DFT results

Ba3TaAs3O (Pnma, #62)
functional: HSE06 hybrid DFT
calculated least direct gap: 1.68 eV

Ag2HgSiSe4 (Pc, #7)
functional: HSE06 hybrid DFT
calculated least direct gap: 1.40 eV
calculated band gap with spin-orbit coupling: 1.34 eV

α-bismuth tin oxide (Cc, #9)
functional: r2SCAN meta-GGA
calculated least direct gap: 3.11 eV

CeU2O6 (Immm, #71)
functional: HSE06 hybrid DFT
calculated least direct gap: 0.79 eV

C16H14Cu2I2S2 (P-1, #2)
functional: HSE06 hybrid DFT
calculated least direct gap: 3.74 eV
calculated band gap with spin-orbit coupling: 3.56 eV
calculated least direct gap with spin-orbit coupling: 3.61 eV

Rb4Au2SbP (Amm2, #38)
functional: r2SCAN+rVV10
calculated least direct gap: 1.26 eV
calculated band gap with spin-orbit coupling: 1.18 eV

KLaReTcO6 (P21/m)
functional: HSE06 hybrid DFT
calculated least direct gap: 2.13 eV
density: 7.48 g/cm³
energy above competing phases: 47 meV/atom

spinel mercury thioindate
functional: HSE06 hybrid DFT
calculated least direct gap: 1.69 eV
calculated band gap with spin-orbit coupling: 1.42 eV
calculated least direct gap with spin-orbit coupling: 1.66 eV
experiment: smallest direct gap 1.75 eV (optical reflection), band gap 2.0 eV (spinel)

C20H28N2O10 (P-1, #2)
functional: HSE06 hybrid DFT
calculated least direct gap: 4.58 eV
calculated band gap with spin-orbit coupling: 4.45 eV

RbSbBrF3 (P-1, #2)
functional: HSE06 hybrid DFT
calculated least direct gap: 4.94 eV
calculated band gap with spin-orbit coupling: 4.69 eV
calculated least direct gap with spin-orbit coupling: 4.85 eV

YBiO4 (P2/c)
functional: HSE06 hybrid DFT
calculated least direct gap: 2.21 eV

KCoMoCl6 (C2, #5)
functional: HSE06 hybrid DFT
calculated least direct gap: 3.32 eV

Rb3Mn2PaO8 (C2, #5)
functional: HSE06 hybrid DFT
calculated least direct gap: 2.38 eV
calculated band gap with spin-orbit coupling: 2.26 eV

phenacite-type LiZnAsO4
functional: HSE06 hybrid DFT
calculated least direct gap: 5.22 eV

Ba2MgIrO6 (R-3m, #166)
functional: HSE06 hybrid DFT
calculated least direct gap: 1.92 eV

KZnMnCl5 (C2/c, #15)
functional: HSE06 hybrid DFT
calculated least direct gap: 5.21 eV